{"formula": "Ir(111) deposited on NaTaO₃(120) (orthorhombic perovskite structure)", "xc": "r2SCAN+rVV10", "spacing [Å]": 1.97}
{"formula": "Ti2AgCu", "sg": "P4mm", "xc": "HSE06", "lowest optical phonon at the zone centre (negative if imaginary) [cm⁻¹]": 154.0}
{"formula": "trigonal ordered Zn₀.₇₅Cd₀.₂₅As₂", "sg": "P3̄m1, #164", "xc": "LDA", "formation energy [eV/atom]": 0.10}
{"formula": "monoclinic MnV₅O₁₂", "sg": "C2, #5", "xc": "r2SCAN+U", "other spins edge below the valence band top [eV]": 2.91, "other spins edge above the conduction band bottom [eV]": 0.32}
{"formula": "hexagonal BaYSi₄N₇", "sg": "P6₃mc, #186", "xc": "r²SCAN", "vibrational free energy (50 K) [meV/atom]": 93, "vibrational free energy (100 K) [meV/atom]": 93, "vibrational free energy (200 K) [meV/atom]": 87, "vibrational free energy (298 K) [meV/atom]": 76, "vibrational free energy (600 K) [meV/atom]": 11, "vibrational free energy (1000 K) [meV/atom]": -127}
{"formula": "orthorhombic Cr₃Ir₅", "sg": "Amm2, #38", "xc": "r²SCAN", "log moment slope with log volume": 2.18, "hydrostatic bulk modulus [GPa]": 259}
{"formula": "monoclinic CaB₂S₄", "sg": "Cc, #9", "xc": "r²SCAN", "mean Bader charge (Ca) [e]": 1.59, "mean Bader charge (B) [e]": 1.71, "mean Bader charge (S) [e]": -1.25}
{"formula": "half-Heusler TiIrAs", "sg": "F4̄3m, #216", "xc": "r²SCAN", "elastic constant (C11) [GPa]": 254, "elastic constant (C12) [GPa]": 150, "elastic constant (C44) [GPa]": 84.8}
{"formula": "tetragonal Mg₄ZrAg", "sg": "P4/mmm, #123", "xc": "r²SCAN", "states at the Fermi level [per eV per atom]": 0.46}
{"formula": "cubic MnZn₁₂", "sg": "Im3̄, #204", "xc": "PBEsol+DMFT", "largest lasting moment of a d shell in the paramagnet [μB]": 2.515, "largest instantaneous moment of a d shell [μB]": 2.903}
{"formula": "tetragonal ScAg₈", "sg": "I4/mmm, #139", "xc": "r²SCAN", "colour CIELAB (L*)": 78, "colour CIELAB (a*)": 13, "colour CIELAB (b*)": -10, "colour CIELAB (C*)": 17}
{"formula": "trigonal Ta₂N", "sg": "P3̄m1, #164", "xc": "r²SCAN", "formation energy [eV/atom]": -0.91, "lab value": "Ta2N (hexagonal L'3, P63/mmc): formation enthalpy = -64.7 kcal/mol (298 K)"}
{"formula": "NiPt3B2", "sg": "Pm", "xc": "r²SCAN", "elastic constant (C44) [GPa]": 63.3, "elastic constant (C55) [GPa]": 122, "elastic constant (C66) [GPa]": 74.2, "elastic constant (C15) [GPa]": -5.4, "elastic constant (C25) [GPa]": -3.5, "elastic constant (C35) [GPa]": -20.9}
{"formula": "monoclinic Sc₅Fe", "sg": "C2/m, #12", "xc": "r²SCAN", "nearest neighbours (Sc–Fe) [Å]": 2.64, "nearest neighbours (Sc–Sc) [Å]": 3.06}
{"formula": "CuInSe₂(101) covered by Ba₂ZrO₄(110)", "xc": "r2SCAN+rVV10 with HSE06 band edges", "valence offset (film less substrate) [eV]": -1.95, "conduction offset (film less substrate) [eV]": 1.92}
{"formula": "akimotoite (MgSiO₃)", "sg": "R3̄, #148", "case": "+1.5% uniaxial strain parallel to [0001]", "xc": "r²SCAN", "lattice constant a [Å]": 4.722, "lattice constant c [Å]": 13.74, "density [g/cm³]": 3.771, "mean distance to the nearest neighbour [Å]": 1.814, "shortest distance from Si to its first shell of neighbours [Å]": 1.767, "longest distance from Si to its first shell of neighbours [Å]": 1.829, "lab value": "unstrained MgSiO3 (R-3): a = 4.729, c = 13.561 Å (single crystal, single-crystal X-ray diffraction); unstrained MgSiO3 (ilmenite, R-3): density = 3.8 g/cm³ (298 K)"}
{"formula": "Ca2TeI2", "sg": "P-3m1", "xc": "r2SCAN with spin–orbit coupling", "valence split off energy [eV]": 0.82, "valence spin splitting [meV]": 0.00, "valence spin splitting coefficient α [eV Å]": 0.00, "conduction spin splitting [meV]": 0.00, "conduction spin splitting coefficient α [eV Å]": 0.00}
{"formula": "monoclinic Ba₆Rh₂AsBr₃", "sg": "C2/m, #12", "xc": "r2SCAN+rVV10", "energy above hull [meV/atom]": 2, "cohesive energy [eV/atom]": 4.07, "density [g/cm³]": 5.24}
{"formula": "tetragonal HoB₂C₂", "sg": "P4/mbm, #127", "case": "p-type transport", "xc": "HSE06", "Seebeck coefficient at 300 K (doping 1e+18 per cm³) [μV/K]": -5, "Seebeck coefficient at 300 K (doping 1e+19 per cm³) [μV/K]": -5, "Seebeck coefficient at 300 K (doping 1e+20 per cm³) [μV/K]": -5, "Seebeck coefficient at 300 K (doping 1e+21 per cm³) [μV/K]": -6}
{"formula": "cubic Fr₂KAlCl₆", "sg": "Fm3̄m, #225", "xc": "SCAN", "remark": "doubtful", "hole mass (harmonic mean over directions) [m_e]": 2.522}
{"formula": "monoclinic Zn₂ZrO₄", "sg": "C2/m, #12", "xc": "r²SCAN", "magnetic moment [μB/atom]": 0.00}
{"formula": "tetragonal MgZrRuRh", "sg": "P4̄2m, #111", "xc": "LDA", "computed band gap [eV]": 0.00}
{"formula": "monoclinic CsHg₅Cl₁₁", "sg": "C2/m, #12", "case": "(1 1 0) surface, terminated by Cl over Cl and Hg, from the bulk band edges", "xc": "HSE06", "surface ionization energy [eV]": 7.86}
{"formula": "orthorhombic KBi₂CuS₄", "sg": "Cmc2₁, #36", "case": "K antisite on the Cu site", "xc": "r2SCAN with HSE06 band edges", "transition level above valence band (+1/0) [eV]": 0.26, "transition level below conduction band (+1/0) [eV]": 1.24}